Formula & Symmetry & System & Functional & Volume [Å³ per atom] & measured \\
\hline
SrAg$_{2}$ & Imma & - & r2SCAN meta-GGA & 25.5 & volume 25.57 Å³/atom (diffraction) \\
Sr$_{4}$C$_{2}$Cl$_{5}$ & Immm & - & r²SCAN+rVV10 & 25.8 & - \\
AlBNP & P3m1 & -0.5% uniaxial strain along [11-20] & DFT (PBEsol) & 11.4 & - \\
La$_{4}$Ac$_{2}$O$_{6}$Te$_{3}$ & Immm & - & r2SCAN meta-GGA & 23.2 & - \\
RbKAgMgF$_{6}$ & P4mm & - & r2SCAN meta-GGA & 14.8 & - \\
Rb$_{2}$PdS$_{2}$ & Immm & - & r²SCAN+rVV10 & 25.9 & - \\
LiCrO$_{2}$ & Cmc2$_{1}$ & - & r²SCAN+U & 8.9 & LiCrO2 (R-3m): volume 8.76 Å³/atom (diffraction) \\
Ac2NiO4 & Immm & - & r²SCAN+U+rVV10 & 15.7 & - \\
ZnAs2 & P21/c & - & HSE06 hybrid DFT & 23.6 & volume 23.29 Å³/atom (diffraction) \\
ferroelectric NaNO$_{2}$ & - & - & DFT-LDA & 12.0 & volume 13.00 Å³/atom (30 K, diffraction) \\
GdCu$_{2}$In & Fm$\bar{3}$m & - & r2SCAN meta-GGA & 18.2 & volume 18.32 Å³/atom (diffraction) \\
Ni$_{5}$Zr$_{3}$Te$_{6}$ & Cm & - & r²SCAN+rVV10 & 22.0 & - \\
zinc-blende GaP & F-43m & -0.75% biaxial strain in the (001) plane & DFT (PBEsol) & 19.9 & unstrained GaP (F-43m): volume 20.24 Å³/atom (diffraction) \\
tetragonal Al$_{4}$Mn$_{8}$Y & #119 & - & r2SCAN meta-GGA & 15.8 & - \\
TiSiO$_{4}$ & I$\bar{4}$m2 & +2.4% axial strain in the [110] direction & r2SCAN meta-GGA & 10.1 & - \\
Na$_{3}$AsSe$_{3}$ & P2$_{1}$3 & - & PET-MAD-S 1.6 (machine-learned potential) & 25.2 & - \\